Computed values

| crystal | space group | system | lab value | method | remark | result |
|---|---|---|---|---|---|---|
| rhombohedral Sb2Se2Te | R3m | - | - | evGW0@r²SCAN | - | computed largest energy gap near the Fermi level 0.552 eV; computed energy separation between the highest filled and lowest empty states 0.552 eV |
| trigonal Ga3Se2S | P3m1 | point defect Bi(S) (site 2 of 2), 1 out of 6 | - | HSE06+D3(BJ) | - | computed largest energy gap near the Fermi level 1.179 eV; computed energy separation between the highest filled and lowest empty states 0.000 eV; maximum spin magnetic moment on a single atom 0.230 μB |
| rhombohedral Na3InCl6 | R-3 | - | - | SCAN | - | computed largest energy gap near the Fermi level 4.273 eV; computed energy separation between the highest filled and lowest empty states 4.273 eV |
| In5Ga2As7 | Cm | Cd substituting for In (site 4 of 5), 1 in 15 | - | HSE | - | computed largest energy gap near the Fermi level 0.213 eV; computed energy separation between the highest filled and lowest empty states 0.000 eV |
| ScIn3Ga2N6 | P3m1 | neutral Sc-on-Ga antisite (site 1 of 2), 36-atom cell | - | r²SCAN | - | computed largest energy gap near the Fermi level 1.257 eV; computed energy separation between the highest filled and lowest empty states 1.257 eV |
| trigonal Cs2Sb2Al2O7 | P-3m1 | - | - | r²SCAN | - | computed largest energy gap near the Fermi level 4.024 eV; computed energy separation between the highest filled and lowest empty states 4.024 eV |
| Ag2CdSnS4 | Pmn21 | Si substituting for Sn, 1 in 4 | - | HSE | - | computed largest energy gap near the Fermi level 1.640 eV; computed energy separation between the highest filled and lowest empty states 1.640 eV |
| monoclinic Ca5MnSe6 | C2/m | neutral point defect Mn(i), 36-site supercell | - | DSH | doubtful | computed largest energy gap near the Fermi level 1.646 eV |
| cinnabar (HgS) | P3221 | C substituting for S, 1 in 12 | undoped HgS (cinnabar (alpha), P3121): band gap 2.1 eV (direct) | mTASK | - | computed largest energy gap near the Fermi level 1.126 eV; computed energy separation between the highest filled and lowest empty states 0.881 eV |
| double perovskite K2LiAlH6 | - | neutral point defect V(K), 40-site supercell | - | HSE | - | computed largest energy gap near the Fermi level 3.485 eV; computed energy separation between the highest filled and lowest empty states 0.000 eV |
| hexagonal La3AgSnS7 | P63 | point defect Cl(S) (site 2 of 3), 1 out of 14 | - | HSE | - | computed largest energy gap near the Fermi level 1.184 eV; computed energy separation between the highest filled and lowest empty states 0.969 eV; total magnetization of the cell 1 μB; maximum spin magnetic moment on a single atom 0.205 μB |
| triclinic BaAg2SnSe3Te | P1 | - | - | HISS | - | computed largest energy gap near the Fermi level 1.252 eV; computed energy separation between the highest filled and lowest empty states 1.252 eV |
| Ba2BiTaO6 | R-3 | Al substituting for Bi, 1 in 4 | Ba2BiTaO6 (R-3): band gap 3.2 eV (film, 40 nm, optical absorption) | GGA-PBEsol | - | computed largest energy gap near the Fermi level 2.566 eV; computed energy separation between the highest filled and lowest empty states 2.566 eV |
| monoclinic Cd3HgSe2Te2 | Pm | - | - | PBEsol0 | - | computed largest energy gap near the Fermi level 1.044 eV; computed energy separation between the highest filled and lowest empty states 1.044 eV |
| monoclinic Ga8P3As4Sb | Pm | neutral point defect P(As) (site 3 of 4), 32-site supercell | - | DD-r²SCANH | - | computed largest energy gap near the Fermi level 1.179 eV; computed energy separation between the highest filled and lowest empty states 1.179 eV |
| monoclinic Ge5Si11 | Cm | point defect Pb(Si) (site 11 of 11), 1 out of 22 | - | SCAN0 | - | computed largest energy gap near the Fermi level 1.742 eV; computed energy separation between the highest filled and lowest empty states 1.742 eV |